First-principles data

At the r2SCAN+rVV10 level, Ba2PdPt3Bi4 (P-4m2) shows a colour CIELAB (L*) of 70, a colour CIELAB (a*) of 4, a colour CIELAB (b*) of 1 and a colour CIELAB (C*) of 4.
At the a fit to the RPA's screening (on r2SCAN's bands) level, Cd3Te2Se (Cc) shows an inverse range of the screening of 1.14 Å⁻¹.
According to DFT (r2SCAN), Sr4PtO6 (R-3c) has a hole mass (in the ab plane) of 3.6 m_e and a hole mass (along c) of 2.6 m_e.
At the DFT (r2SCAN) level, LaCu2Ga2 (I4/mmm) (remark: metallic, and in good metals electrons carry most of the heat) shows a bulk over shear modulus of 2.40, a longitudinal sound speed of 4.38 km/s, a transverse sound speed of 2.27 km/s, a mean sound speed of 2.54 km/s, a Debye temperature of 287 K and a minimum lattice thermal conductivity of 0.71 W/(m K).
According to DFT (r2SCAN), C15 CaNi2 (Fd-3m) (remark: the magnetic order is undecided) has a largest atomic moment of 0.25 μB, a magnetisation of 0.10 T, a size of the spin polarisation at Fermi level of 16 % and a lead of parallel spins over the best other order of 3 meV per magnetic atom.
According to PET-OMat-S (machine-learned potential), Cs3TaO2S2 (Imm2) has a lowest optical phonon at the zone centre (negative if imaginary) of 37.97 cm⁻¹.
According to DFT (r2SCAN), ScPt2Si2 (C2/m) has an elastic constant (C46) of -10.3 GPa.
At the PBEsol + SOC level, L12 ScIr3 (Pm-3m) shows a plasma energy of 5.7 eV, a root mean square Fermi speed of 0.39 ×10⁶ m/s, a coupling weighted logarithmic mean phonon energy of 15 meV, a coupling weighted root mean square phonon energy of 17 meV, a lambda times mean square phonon energy of 210 meV² and a phonon energy below which half of lambda lies of 15 meV.
At the PET-OMat-S (machine-learned potential) level, InAl2GaAsPSb2 (P1) (periodic 1/1 multilayer) shows a volume of 27.2 Å³/atom.
At the r2SCAN+U+rVV10 level, K2MoOCl5 (Pnma) shows an electrons per atom (filled shells, K 3p) of 6.0, a band centre from the valence band top (filled shells, K 3p) of -11.55 eV, an electrons per atom (filled shells, Mo 4d) of 3.8, a band centre from the valence band top (filled shells, Mo 4d) of -3.61 eV, an electrons per atom (filled shells, O 2p) of 4.4 and a band centre from the valence band top (filled shells, O 2p) of -3.52 eV.
According to DFT-PBEsol, K4Pb2Bi3Sb (Cm) has a density of states within about 0.4 eV of the Fermi level of 0.537 states/eV per atom, a highest zone-centre vibration of the computed cell of 140.6 cm⁻¹ and an energy of mixing from K2PbSb2 and K2PbBi2 in the Ibam structure of 0.514 meV/atom.
According to hybrid DFT (HSE06), Sb4B2O9 (P21) has a net magnetic moment of 0.00 μB/atom.
At the evGW0@PBEsol level, MgZn5S6 (C222) shows a calculated band gap of 3.69 eV.
In experiments on unstrained InS (orthorhombic, Pnnm), the band gap is 2.11 eV (single crystal, 10 K, optical absorption). At the TASK level, InS (Pnnm) (+1.5% uniaxial deformation along [001], cell otherwise fixed) (remark: doubtful: a control may not isolate what it is meant to, or may not be quite as described) shows a calculated band gap of 2.70 eV.
According to DFT (r2SCAN), Zr4Cu2S (C2/m) has a unscreened plasma energy of free electrons of 2.90 eV, a least unscreened plasma energy over polarisations of 2.37 eV, a lowest plasmon of 16.27 eV, a plasmonic quality −ε1/ε2 at 633 nm of 0.14, a sunlight absorbed by an opaque piece of 45 % and a daylight through a 10 nm film of 30 %.
At the DFT (r2SCAN) level, CaAg2Sn3 (Immm) shows a permittivity at 633 nm (ε1) of -16 and a permittivity at 633 nm (ε2) of 18.
At the hybrid DFT (HSE06) level, Ba2Zn3As2O2 (I4/mmm) shows a calculated band gap of 1.07 eV.
At the hybrid DFT (HSE06) level, Cu3Ni2 (C2/m) shows a lowest optical phonon at the zone centre (negative if imaginary) of 80.45 cm⁻¹.
Measurements on NaIn(TeO3)2 (Pbca) find a volume of 14.96 Å³/atom (298 K, diffraction). According to r2SCAN0, NaIn(TeO3)2 (Pbca) has a volume of 14.8 Å³/atom.
Measurements on NbO2 (low-temperature phase (distorted rutile), I41/a) find an electronic permittivity of 7.2 (in the basal plane, 298 K, IR reflectance oscillator fit). At the r2SCAN shifted to the HSE06 gap level, NbO2 (P2_1/c) shows a refractive index at long wavelengths of 3.28, an electronic permittivity of 10.8, a refractive index at 589 nm of 2.45, a birefringence at long wavelengths of 0.834, a birefringence at 589 nm of 1.034 and an onset of direct absorption at 1 per μm of 1.20 eV.
At the hybrid DFT (HSE06) level, TiTa2Cu (P4mm) (remark: doubtful: it includes the strain energy of another functional's geometry) shows a formation energy of 0.10 eV/atom.
According to hybrid DFT (HSE06), Nb2GaC MAX phase (P63/mmc) (+1.5% biaxial strain in the (0001) plane) has a lowest optical phonon at the zone centre (negative if imaginary) of 84.90 cm⁻¹.
At the DD-RSH-CAM+SOC level, LaMoN3 (Pmc2_1) (-1.6% strain applied along the [010] axis) shows a calculated smallest direct gap of 2.212 eV.
As measured, PdGa (P213) has a = 4.897 Å (295 K, Guinier powder X-ray diffraction). According to revPBE+D3, B20 PdGa has a lattice constant a of 4.864 Å.
According to r2SCAN+rVV10, Ba(NH3)2(BH4)2 (Pnc2) has a mean Bader basin volume (Ba) of 25.9 Å³, a mean Bader basin volume (B) of 3.7 Å³, a mean Bader basin volume (N) of 19.0 Å³ and a mean Bader basin volume (H) of 7.8 Å³.
According to DFT (r2SCAN), RuAs4 (P2_1/c) has a lattice thermal conductivity in its best direction at 300 K by the Boltzmann equation in r2SCAN of 13.57 W/(m K).
According to r2SCAN+U shifted to the HSE06 gap, Na2LiMnCl6 (P1) has a calculated onset above band gap of 0.13 eV, an onset of direct absorption at 10 per μm of 2.56 eV, a direct absorption at 589 nm of 3.8 per μm and an efficiency of an ideal solar cell 0.5 μm thick by direct absorption of 17.0 %.
At the HSE06 + SOC level, holes in PbSbO2Cl (Cmcm) shows a highest power factor over relaxation time (300 K) of 8.2 ×10¹⁰ W/(m K² s), a highest power factor over relaxation time (600 K) of 18 ×10¹⁰ W/(m K² s) and a highest power factor over relaxation time (900 K) of 28 ×10¹⁰ W/(m K² s).
According to DFT (r2SCAN), Fe2Ni (P-3m1) has a density of states within about 0.2 eV of the Fermi level of 1.048 states/eV per atom, a spin polarisation near the Fermi level of -71.73 % and a largest spin moment on one atom of 3.085 μB.
At the DFT (r2SCAN) level, ZnPO3F (P-1) shows an energy above hull of 0.0 meV/atom, a cohesive energy of 4.70 eV/atom and a density of 3.27 g/cm³.
At the MACE-MPA-0 (machine-learned potential) level, AlNb5 (Cmmm) (at a pressure of 7.5 GPa) shows a lowest optical phonon at the zone centre (negative if imaginary) of 104.1 cm⁻¹.
According to DFT (r2SCAN), BaAg5 (P6/mmm) has a unscreened plasma energy of free electrons of 5.17 eV, a least unscreened plasma energy over polarisations of 3.94 eV, a lowest plasmon of 3.36 eV, a width of clear window above plasmon of 0.00 eV, a plasmonic quality −ε1/ε2 at 633 nm of 1.3 and a sunlight absorbed by an opaque piece of 27 %.